Formula; Symmetry; System; Theory; Remark; Result; lab value
bismuth nickel manganese oxide; C2/c; T/K = 600; r2SCAN+U; -; "frequency below which heat is carried in 100 nm grains (50%) 52 cm-1; frequency below which heat is carried in 100 nm grains (90%) 270 cm-1"; -
Gd5O4(SeO3)2Br3; C2/m; -; r2SCAN meta-GGA; -; "elastic constant (C44) 17.2 GPa; elastic constant (C55) 17.7 GPa; elastic constant (C66) 46.4 GPa; elastic constant (C15) -10.2 GPa; elastic constant (C25) -10.0 GPa; elastic constant (C35) -16.5 GPa"; -
Hf4RhRu3; Pmmm; -; r2SCAN meta-GGA; -; "unscreened plasma energy of free electrons 4.41 eV; least unscreened plasma energy over polarisations 4.18 eV; lowest plasmon 12.57 eV; sunlight absorbed by an opaque piece 47 %; daylight through a 10 nm film 28 %; width of hyperbolic range 0.00 eV"; -
C10H16O4; P-1; -; r2SCAN+rVV10; -; "bulk over shear modulus 2.00; longitudinal sound speed 4.17 km/s; transverse sound speed 2.28 km/s; mean sound speed 2.54 km/s; Debye temperature 389 K; minimum lattice thermal conductivity 1.3 W/(m K)"; -
RhAs2; P21/c; -; r2SCAN meta-GGA; -; "mean phonon frequency (Rh) 200 cm-1; mean phonon frequency (As) 203 cm-1"; -
uvarovite garnet Ca3Cr2O12Si3; -; -; r2SCAN+U; -; volume 10.8 Å³ per atom; volume = 10.79 Å³/atom (diffraction)
12R-AlF6K2Li; -; -; HSE06 hybrid DFT; -; "calculated least direct gap 9.92 eV; calculated band gap with spin-orbit coupling 9.92 eV"; -
KIBr6; P-1; -; LAK; doubtful: it includes the strain energy of another functional's geometry; formation energy -0.76 eV per atom; -
LiRb3S6Th2; C2/m; -; r2SCAN+rVV10; -; "energy above hull 21 meV/atom; cohesive energy 4.87 eV/atom; density 4.46 g/cm³; formation energy with spin-orbit coupling -1.931 eV/atom"; -
Ba2CdAsP; Cmc21; -; Boltzmann equation in r2SCAN+rVV10; -; "share of the lattice thermal conductivity that is tunnelling between modes at 300 K by the Boltzmann equation in r2SCAN 5.20 %; ratio of the best direction's lattice thermal conductivity to the worst's at 300 K by the Boltzmann equation in r2SCAN 2.08; lattice thermal conductivity in its worst direction at 300 K by the Boltzmann equation in r2SCAN 1.16 W/(m K); mean width of the phonons, as a share of their frequency, at 300 K by the Boltzmann equation in r2SCAN 2.14 %; mean lattice thermal conductivity at 300 K by the Boltzmann equation in r2SCAN 1.75 W/(m K)"; -
CuFe2Rh5; I4/mmm; -; r2SCAN meta-GGA; -; "plasma frequency 5.34 eV; rms Fermi velocity 4.82 ×10⁵ m/s; resistivity times mean free path 8.98 ×10⁻¹⁶ Ω m²; lowest plasma frequency 5.04 eV; highest plasma frequency 5.49 eV; resistivity times mean free path along best axis 8.55 ×10⁻¹⁶ Ω m²"; -
scheelite lutetium orthoniobate; I41/a; -; r2SCAN with HSE06 band edges; only lower bounds; p type limit above valence band 1.44 eV; -
VN (100) contact to WSSe monolayer (S side down); -; -; r2SCAN+rVV10; -; "unrelaxed work of separation 0.624 J/m²; spacing 2.858 Å; work function of the contact 3.778 eV; change of vacuum level on adding the sheet -0.153 eV"; -
BaMgPdSn2; I-4m2; -; r2SCAN meta-GGA; -; "interband ε2 (3 eV) 7.2; interband ε2 (5 eV) 6.5"; -
F5KTl4; I4/m; -; r2SCAN meta-GGA; -; "electron mass (in the ab plane) 0.48 m_e; electron mass (along c) 1.3 m_e"; -
Ge4Pd3; R-3m; -; isotropic Eliashberg theory in r2SCAN; -; superconducting temperature by isotropic Eliashberg theory in r2SCAN, with any correction for spin-orbit coupling 5.6 K; -